DFT results

Calculations on Cu1 Li4 Si2 Zn1 (I-42d, #122) with DFT (r2SCAN) yield a contrast of the reflectance between polarisations at 633 nm of 0 points, a mean ε2 of the transitions between bands from 800 to 2500 nm of 9.3, a mean absorption of a small sphere in water from 700 to 1350 nm of 22.4 μm² per μm³ and a mean absorption of a small sphere in water from 400 to 700 nm of 4.3 μm² per μm³. With DFT (r2SCAN), we obtain for a dilute Ga solute in orthorhombic Cu2GeSe3 (Imm2) (remark: it replaces Ge; with a chemical potential of 0.0 eV for the replaced atom) a heat of solution from its element of -1.18 eV. With r2SCAN+rVV10, we obtain for AsPO4 (Pnma) a highest phonon frequency of 1268 cm-1, a highest longitudinal phonon frequency at gamma of 1268 cm-1, a mean phonon frequency of 486 cm-1, a Debye temperature of the mean phonon frequency of 933 K, a widest phonon gap of 168 cm-1 and a zero point energy of 90.5 meV/atom. With hybrid DFT (HSE06), we obtain for Ti3PdAl2 (Cmmm) a calculated band gap of 0.00 eV. With DFT (r2SCAN), we obtain for Al2 Cu1 Ru2 (P2/c, #13) (2/2 superlattice) a density of states within about 0.4 eV of the Fermi level of 0.610 states/eV per atom. Calculations on Ni1 Pt2 (C2/m, #12) with DFT (r2SCAN) yield a mean Bader charge (Ni) of 0.47 e and a mean Bader charge (Pt) of -0.24 e. Calculations on Al1 Nb1 Rh1 Ru1 (I-4m2, #119) with hybrid DFT (HSE06) yield a bulk modulus of 244 GPa. With AM05, we obtain for Bi2 Sb1 Zr1 (Cmc21, #36) a calculated band gap of 0.00 eV. Calculations on C32H22As2N4O2 (P-1, #2) with r2SCAN+rVV10 yield a mean electron effective mass of 13.00 electron masses. With HSE06 + SOC, we obtain for Bi2 Sn2 Te5 (P-3m1, #164) a undoped Seebeck coefficient (a, 300 K) of 105 μV/K, a undoped Seebeck coefficient (a, 600 K) of 74 μV/K, a undoped Seebeck coefficient (a, 900 K) of 58 μV/K, a undoped Seebeck coefficient (c, 300 K) of 256 μV/K, a undoped Seebeck coefficient (c, 600 K) of 285 μV/K and a undoped Seebeck coefficient (c, 900 K) of 259 μV/K. With r2SCAN + SOC, we obtain for ordered CdTe0.2Se0.8 (P3m1, #156) (remark: The undoped crystal's own electrons and holes change the coefficient by 10 μV/K or more up to 10¹⁹ per cm³ at 600 K and up to 10¹⁹ at 900 K, and the second set's often at heavier doping and lower temperature too. Those values, of which some even have their sign reversed, hang on the gap, and on giving electrons and holes the same relaxation time. r2SCAN usually makes a gap too narrow. HSE06 gives these bands a gap of 0.58 eV) a undoped Seebeck coefficient (a, 300 K) of -149 μV/K, a undoped Seebeck coefficient (a, 600 K) of -103 μV/K and a undoped Seebeck coefficient (a, 900 K) of -92 μV/K. Calculations on mobile electrons in Rb2UO2Cl4·2H2O (P-1, #2) with r2SCAN + SOC (remark: The electrons are so heavy that they may hop rather than move in bands, which the calculation assumes) yield a Seebeck coefficient at 900 K (doping 1e+18 per cm³) of -784 μV/K, a Seebeck coefficient at 900 K (doping 1e+19 per cm³) of -586 μV/K, a Seebeck coefficient at 900 K (doping 1e+20 per cm³) of -387 μV/K and a Seebeck coefficient at 900 K (doping 1e+21 per cm³) of -182 μV/K. Calculations on niobium monosulfide (Fm-3m, #225) with DFT (LDA) yield a volume of 15.3 Å³ per atom. Experimentally, NbS (P-6m2) has a volume of 15.55 Å³/atom (diffraction). With PBEsol+SOC, we obtain for cuprous ferrite (P63/mmc, #194) (ferromagnetic alignment) a calculated band gap of 0.00 eV. In experiments on CuFeO2 (delafossite, R-3m), the band gap is 1.5 eV. Calculations on copper nitride (Pm-3m, #221) ((110) in-plane biaxial strain of +1.6%) with DFT-PBEsol yield a calculated band gap of 0.00 eV. In experiments on unstrained Cu3N (Pm-3m), the band gap is 1.75 eV. Calculations on Ti2IrZn2 (Cmmm) with DFT (r2SCAN) yield an electrons per atom (filled shells, Ti 3d) of 3.0, a band centre from the Fermi level (filled shells, Ti 3d) of -1.75 eV, an electrons per atom (filled shells, Ir 5d) of 8.1, a band centre from the Fermi level (filled shells, Ir 5d) of -3.02 eV, an electrons per atom (filled shells, Zn 3d) of 9.9 and a band centre from the Fermi level (filled shells, Zn 3d) of -7.44 eV. With DFT (r2SCAN), we obtain for Au2 Cu4 La3 (C2/m, #12) an elastic constant (C44) of 18.7 GPa, an elastic constant (C55) of 24.2 GPa, an elastic constant (C66) of 18.2 GPa, an elastic constant (C15) of -8.3 GPa, an elastic constant (C25) of -18.1 GPa and an elastic constant (C35) of -8.5 GPa. Calculations on Ir3 Sn7 (Im-3m, #229) with DFT (r2SCAN) yield a bulk modulus of 129 GPa. Calculations on a (213)-oriented surface of Al1 Ga2 Zr1 (I4/mmm, #139) with DFT (r2SCAN) yield a surface energy of 1.42 J/m². Calculations on NiRh3As2 (Ibam) with DFT (r2SCAN) yield a plasma frequency of 3.31 eV, a rms Fermi velocity of 3.67 ×10⁵ m/s, a resistivity times mean free path of 16.9 ×10⁻¹⁶ Ω m², a lowest plasma frequency of 3.19 eV, a highest plasma frequency of 3.51 eV and a resistivity times mean free path along best axis of 15.8 ×10⁻¹⁶ Ω m². Calculations on a (021)-oriented surface of Ge5 Ni3 Pr2 (Ibam, #72) (spin-unpolarized) with DFT (r2SCAN) yield a work function of 4.01 eV. Calculations on Au8 Sr3 (Immm, #71) with DFT (r2SCAN) yield a unscreened plasma energy of free electrons of 4.00 eV, a least unscreened plasma energy over polarisations of 3.16 eV, a lowest plasmon of 7.69 eV, a plasmonic quality −ε1/ε2 at 633 nm of 0.68, a sunlight absorbed by an opaque piece of 43 % and a daylight through a 10 nm film of 47 %. With r2SCAN+rVV10, we obtain for Am1 Br3 Tl1 (Cmcm, #63) a sizes of spin moments (with spin-orbit coupling, Am) of 6.41 μB and a net spin moment (with spin-orbit coupling) of 6.86 μB per formula unit. With DFT (r2SCAN), we obtain for Ca1 La1 Pd4 (F-43m, #216) a states at the Fermi level of 0.66 per eV per atom. Calculations on Bi1 In4 Sn4 (I4/mmm, #139) with DFT (r2SCAN) yield a mean Bader charge (In) of 0.10 e, a mean Bader charge (Sn) of -0.07 e and a mean Bader charge (Bi) of -0.15 e. With r2SCAN+U+rVV10, we obtain for nickel iodide (R-3m, #166) a layer electron affinity of 4.41 eV, a layer net moment of 2 μB per formula unit, a layer thickness between outermost nuclei of 3.11 Å, a layer strain when freed of 0.0 %, a layer spacing in the crystal of 6.64 Å and a shortest contact between layers of 4.21 Å. Calculations on H at an interstitial site in Ba3 Hf2 O7 (I4/mmm, #139) with the study of a defect in HSE06 (with r2SCAN's lattice and size correction) yield a defect's acceptor level by HSE06, above the valence-band top of 3.35 eV, a defect's deepest level by HSE06, from the nearer band edge of 1.86 eV, an interstitial hydrogen's donor level below the conduction-band bottom, by HSE06 of 1.86 eV and a formation energy of interstitial H⁺ at the valence-band top, from H2 gas, by HSE06 of -1.76 eV. Calculations on Rb3PuCl7 (Cm) with r2SCAN+rVV10 yield a sizes of spin moments (with spin-orbit coupling, Pu) of 3.68 μB and a net spin moment (with spin-orbit coupling) of 3.85 μB per formula unit. With r2SCAN + SOC, we obtain for mobile electrons in ordered AlAs0.5P0.5 (P-4m2, #115) a highest power factor over relaxation time (with a coefficient of at least 100 microvolt per K, 300 K) of 2.3 ×10¹⁰ W/(m K² s), a highest power factor over relaxation time (with a coefficient of at least 100 microvolt per K, 600 K) of 10 ×10¹⁰ W/(m K² s) and a highest power factor over relaxation time (with a coefficient of at least 100 microvolt per K, 900 K) of 27 ×10¹⁰ W/(m K² s). Calculations on a neutral Zn monovacancy in Cl3 Rb1 Zn1 (P21, #4) with DFT (r2SCAN) yield a change of the net moment by a vacancy of 0.00 μB. With DFT (r2SCAN), we obtain for Na2YBiO4 (P2/m) a lowest optical phonon at the zone centre (negative if imaginary) of 35.44 cm⁻¹, a mean electronic relative permittivity of 4.183 and a long-wavelength refractive index (mean over directions) of 2.045. With DFT (r2SCAN), we obtain for Au5Zn6 (Immm) an interband ε2 (0.5 eV) of 97, an interband ε2 (0.75 eV) of 78, an interband ε2 (1 eV) of 40, an interband ε2 (1.25 eV) of 27, an interband ε2 (1.5 eV) of 17 and an interband ε2 (2 eV) of 11.